Computed values

Q: What does PET-OMat-S+D3(BJ) (machine-learned potential) give for ZrHfS3Se [Pm] (-1% [001] uniaxial strain)?
A: The E(ε) − E(0) is 0.789 meV/atom and the uniaxial tensile stress (negative in compression) is -1.156 GPa.

Q: What does r²SCAN+rVV10 give for C20H14CuN10O14S4 [P-1]?
A: The electron effective mass along an axis tilted 10 degrees from [01−1] is 9.9 m₀ and the effective mass m_n* for electrons 6° away from the a axis is 50 m₀.

Q: What does r²SCAN+rVV10 with HSE06 band edges give for the orthorhombic FeP2(101)/tetragonal InGaAs2(001) [zincblende (100)] heterojunction?
A: The VBO (FeP2 − InGaAs2) is -0.295 eV and the CBO (FeP2 − InGaAs2) is 0.761 eV.

Q: What does r²SCAN+SOC give for SnCuPr [P63/mmc] (remark: The undoped crystal's own electrons and holes change the coefficient by 10 μV/K or more up to 10²¹ per cm³ at 300 K, up to 10²¹ at 600 K and up to 10²¹ at 900 K, and the second set's often at heavier doping and lower temperature too. Those values, of which some even have their sign reversed, hang on the overlap, and on giving electrons and holes the same relaxation time. r2SCAN can close a real gap. In the DFT code and without spin-orbit coupling, HSE06 gives these bands no gap)?
A: The thermoelectric power of the undoped crystal parallel to the a axis at 300 K is -8 uV/K, the thermoelectric power of the undoped crystal parallel to the a axis at 600 K is -17 uV/K, the thermoelectric power of the undoped crystal parallel to the a axis at 900 K is -22 uV/K, the Seebeck tensor component S_cc at 300 K without doping is 10 uV/K, the Seebeck tensor component S_cc at 600 K without doping is 2 uV/K and the Seebeck tensor component S_cc at 900 K without doping is -16 uV/K.

Q: What does PBE0 give for Ga3Nb5 [I4/mcm]?
A: The heat of formation is -0.47 eV atom⁻¹.
Experiment gives Ga3Nb5 (I4/mcm) a formation enthalpy of -212 kJ/mol, or -0.275 eV per atom (by direct synthesis calorimetry).

Task: estimate the DFT (r2SCAN) result for V3W2Mo3 [Immm].
Answer: nearest-neighbour bond length d(V–Mo) 2.65 Å and nearest-neighbour bond length d(W–Mo) 2.66 Å

Q: What does DFT (r2SCAN) give for TiRu3Al2 [P4/mmm]?
A: The reflectivity at 450 nm is 50 %, the reflectivity at 550 nm is 44 %, the reflectivity at 633 nm is 38 % and the reflectivity at 650 nm is 37 %.

Q: What does DFT (r2SCAN) give for Ba2ScO4 [I4/mmm]?
A: The width of the energy range where the principal components of Re ε differ in sign is 0.43 eV and the absorptive part ε_2 of the interband dielectric function averaged from 800 to 2500 nm is 5.1.

Task: estimate the r²SCAN+rVV10 shifted to the HSE06 gap result for PuScNaBr6 [P-31c].
Answer: theoretical energy difference ΔE (absorption onset minus band gap) 0.07 eV, energy at which direct absorption first reaches 10 per micrometre 0.96 eV and theoretical maximum power conversion efficiency of a 0.5 μm thick solar cell from direct absorption 26.8 %

Task: estimate the r²SCAN+SOC result for electrons in Sr3Zr2O7 [I4/mmm].
Answer: thermoelectric power (TEP) at 900 K with doping of 1e+18 per cubic centimetre -609 uV/K, thermoelectric power (TEP) at 900 K with doping of 1e+19 per cubic centimetre -411 uV/K, thermoelectric power (TEP) at 900 K with doping of 1e+20 per cubic centimetre -220 uV/K and thermoelectric power (TEP) at 900 K with doping of 1e+21 per cubic centimetre -70 uV/K

Task: estimate the DFT (r2SCAN) result for GaIrSc [Pnma].
Answer: real permittivity ε′ at 633 nm 0.31 and imaginary part of the dielectric function at 633 nm 18

Task: estimate the DFT (r2SCAN) result for AmTh4O10 [I4/mmm].
Answer: CIELAB lightness 45, redness (a*) -1, yellowness (b*) 0.00 and metric chroma C*_ab 1

Q: What does DFT (r2SCAN) give for Co6TiGe6 [P6/mmm] (-0.75% [0001] uniaxial strain)?
A: The average DOS within approximately ±0.4 eV of the Fermi level is 0.613 states/eV per atom, the E(ε) − E(0) is 0.732 meV/atom and the uniaxial tensile stress (negative in compression) is -2.687 GPa.

Task: estimate the DFT (r2SCAN) result for TaLiF6 [R-3] (remark: without LO-TO splitting).
Answer: highest phonon wavenumber at q = 0 (without LO–TO splitting) 703 cm-1

Q: What does r²SCAN+rVV10 give for tetragonal PdS(001) covered by rock-salt TbAs(100)?
A: The smallest cross-interface atomic separation is 2.53 Å and the dipole potential step across the interface is -1.33 eV.

Q: What does r²SCAN+rVV10 give for InAgTeS [I212121]?
A: The m_h* along a is 0.90 m₀, the hole mass along the b-axis is 1.0 m₀ and the m_h* along c is 1.1 m₀.

Q: What does DFT (r2SCAN) give for the (100) surface of Ca2Al(SO4)2ClF2·4H2O [I4/m] (ending in 2 H (out of O2H2) over O, 2 O (out of O2H2) and 2 H)?
A: The outward displacement of the outermost H atoms relative to the slab centre is -0.77 Å.

Q: What does DFT (r2SCAN) give for the random-alloy phase of Fe0.5Ni0.5B [Cmcm]?
A: The mixing enthalpy is 16.0 meV/atom, the regular solution parameter Ω is 0.128 eV per shared site, the net spin magnetic moment per atom is 0.41 μB per atom, the mass density is 7.11 g/cc and the relative volume deviation from Vegard's law is -0.3 %.

Q: What does DFT (r2SCAN) give for Ga2Fe [Fm-3m] (remark: not the ground state; doubtful)?
A: The average volume per atom is 14.8 A^3/atom.

Q: What does r²SCAN+rVV10 give for the Al-terminated aluminium diboride-type AlB2(10−14)/Al(111) interface?
A: The work of separation is 1.87 J/m², the work of adhesion (limited to the metal's work of cohesion) is 1.87 J/m², the Young's contact angle is 35 degrees and the equilibrium interface separation d_eq is 1.83 Å.

Task: estimate the DFT (r2SCAN) result for Sn2PtRh [Pmc21].
Answer: C11 160 GPa, C12 83.9 GPa, C13 137 GPa, C22 120 GPa, C23 125 GPa and C33 231 GPa

Task: estimate the a learned potential result for amorphous Sb16Si8Te54.7S21.3.
Answer: ρ 4.918 g/cc, total atom concentration 30.107 atoms/nm³ and average number of nearest neighbors per atom 2.726

Q: What does DFT (PBEsol) give for a neutral Na vacancy (VNa) in a sheet of TaNaOCl4 (supercell of 28 atoms) (remark: doubtful: the moment doesn't fit the electron count, so bands are partly filled on this k-mesh)?
A: The total spin magnetic moment of the cell is 0.535 μB and the maximum spin magnetic moment on a single atom is 0.034 μB.

Q: What does r²SCAN+rVV10 give for ScAsS3 [Pnma]?
A: The average Sc vibrational frequency ω_av is 222 cm-1, the average As vibrational frequency ω_av is 146 cm-1 and the average S vibrational frequency ω_av is 239 cm-1.

Q: What does r²SCAN with HSE06 band edges give for interstitial H in Ba2Si [Pnma] (in the growth that favours it most)?
A: The defect formation energy at mid-gap is 0.47 eV.

Q: What does hybrid DFT (HSE06) give for C12H11Cl2HgNO3 [P-1]?
A: The theoretical energy gap is 3.45 eV.

Task: estimate the DFT (r2SCAN) result for Ti4CAs2 [Pbam].
Answer: Ti 3d electron count per atom (filled states) 2.9, occupied Ti 3d band center relative to the Fermi level -2.27 eV, C 2p electron count per atom (filled states) 3.4, occupied C 2p band center relative to the Fermi level -3.67 eV, As 4s electron count per atom (filled states) 1.6 and occupied As 4s band center relative to the Fermi level -11.74 eV

Q: What does DFT (r2SCAN) give for the Ti3N (21-31) surface [P6322]?
A: The surface energy γ is 2.49 J/m².

Task: estimate the DFT (r2SCAN) result for MoPdSr2O6 [C2/m].
Answer: average partial charge on strontium by Bader partitioning 1.63 e, average partial charge on palladium by Bader partitioning 0.92 e, average partial charge on molybdenum by Bader partitioning 2.84 e and average partial charge on oxygen by Bader partitioning -1.17 e

Task: estimate the DFT (r2SCAN) result for In2Ca4N [I41/amd].
Answer: superconducting Tc (mu* = 0.10) 0.00 K and superconducting Tc (mu* = 0.16) 0.00 K

Q: What does DFT (r2SCAN) give for Au2Mg2Sb [P4/mbm]?
A: The absorption cross section per particle volume (C_abs/V) for a small sphere immersed in water, 400 to 700 nm is 11 μm²/μm³ and the absorption cross section per particle volume (C_abs/V) for a small sphere immersed in water, 700 to 1350 nm is 3.2 μm²/μm³.

Q: What does DFT (r2SCAN) give for InSi [F-43m]?
A: The heat of formation is 0.46 eV atom⁻¹.